First-principles data

Compound & Space group & System & Theory & Remark & Theoretical energy band gap [eV] & experiment \\
\hline
tetragonal Ag$_2$BeSiSe$_4$ & I-4 & - & HSE06 & - & 2.47 & - \\
monoclinic SiO$_2$ & P2$_1$/c & - & M11 & doubtful: the k-mesh, or the interpolation on it, may be too coarse & 15.28 & SiO2 (phase not stated): band gap 9.0 eV (indirect) \\
cubic AlN & F-43m & - & PBEsol & - & 3.19 & band gap 5.4 eV (zincblende, indirect) \\
monoclinic Fe$_2$GaO$_4$ & C2/c & - & HSE06 & - & 1.07 & - \\
K6OTe2 & P-3m1 & - & r²SCAN+rVV10 & - & 2.00 & - \\
monoclinic Tl$_3$NdDy$_2$Te$_6$ & C2/m & - & HSE06 & 4f levels left out & 0.94 & - \\
rhombohedral MgSc$_2$GeO$_6$ & R3 & - & HSE06 & - & 6.29 & - \\
hexagonal BaSr$_3$Mn$_4$O$_{12}$ & P-6m2 & - & r²SCAN+U & - & 2.31 & - \\
RuIrZnSn & F-43m & - & r2SCAN & - & 0.00 & - \\
monoclinic Ba$_3$Zn$_2$P$_4$ & C2/m & - & HISS & - & 0.43 & - \\
tetragonal AgZnPO$_4$ & I-4 & (001) plane strained biaxially by +1.6% & revM06 & - & 5.78 & - \\
hexagonal Zr$_6$CuAs$_2$ & P-62m & - & TM & - & 0.00 & - \\
CaZn2O3 & Immm & at 15 GPa & mBJ & - & 3.17 & - \\
tetragonal HgGa$_4$As$_4$S & I-4 & - & HSE06 & - & 0.98 & - \\
orthorhombic Ga$_5$BAs$_6$ & Pmm2 & - & HSE06 & - & 1.40 & - \\
monoclinic LiCu$_2$TaSeS$_3$ & C2 & - & HSE06 & - & 2.78 & - \\
triclinic Cs$_6$Bi$_4$O$_9$ & P-1 & - & HSE06 & - & 3.49 & - \\
hexagonal Nb$_2$Cu$_3$Ni & P6$_3$/mmc & - & vdW-DF2 & - & 0.00 & - \\
monoclinic Zn$_3$TeS$_2$ & Cc & - & GW (G0W0 from r²SCAN) & - & 2.89 & - \\
Li4CdN2 & R-3m & - & HSE06 & - & 1.46 & - \\
C5FeO5 & C2/c & - & r²SCAN+rVV10 & - & 3.83 & - \\
monoclinic Pt$_7$Cu$_5$ & C2/m & - & HSE06 & - & 0.00 & - \\
TiMnCo6 & P4/mmm & +1.5% biaxial strain in the (001) plane, other dimensions held & v2-sregTM & - & 0.00 & - \\
Hg3Zn2CdS3Se3 & Cm & - & AK13 & - & 1.07 & - \\
triclinic AsPS$_4$ & P-1 & - & r²SCAN+rVV10 & - & 2.46 & - \\
α-Bi2O3 & P21/c & - & GW (G0W0 from r²SCAN) & - & 3.59 & band gap 2.8 eV (α, monoclinic) \\
orthorhombic Ca$_4$MgTe$_5$ & Immm & (001) plane strained biaxially by -1% & HSE06 & - & 2.35 & - \\
hexagonal LiO & P6$_3$/mmc & - & HSE06 & - & 4.44 & optical gap 3.0 eV (powder, 295 K, UV/Vis diffuse reflectance) \\
antiperovskite Ca$_3$BiN & Pm-3m & - & GW (G0W0 from r²SCAN) & - & 1.41 & - \\
ordoñezite (ZnSb$_2$O$_6$) & - & r2SCAN-optimized structure & CAM-B3LYP & - & 5.82 & band gap 3.38 eV (tri-rutile, single crystal, optical absorption) \\
K4ZnP2S8 & P-1 & - & r²SCAN+rVV10 & - & 2.74 & - \\
Cs2PbCl2Br2 & I4/mmm & (100) surface, 14.0 Å film & LDA & - & 2.66 & - \\